First-principles data

compound & space group & case & theory & result & observed \\
\hline
La$_{2}$PdO$_{2}$ & I4/mmm & - & r2SCAN & formation energy relative to the convex hull 89 meV/atom; E$_{coh}$ per atom 6.19 eV/atom; mass per unit volume 6.69 g/cm^3 & - \\
Co$_{3}$Al$_{5}$ & Cmmm & - & PBEsol+DMFT & max. long-lived d moment (PM state) 0.213 Bohr magnetons; largest instantaneous d-electron local moment 1.344 Bohr magnetons; quasiparticle mass renormalization 1.448 & - \\
AlB2-type MgB$_{2}$ & P6/mmm & - & r2SCAN & average volume per atom 9.5 Å³/atom & volume 9.68 Å³/atom (diffraction) \\
Cu4AlGa2BS8 & C2 & -0.5% biaxial strain in the (001) plane & PBEsol & theoretical minimum direct energy gap 1.464 eV & - \\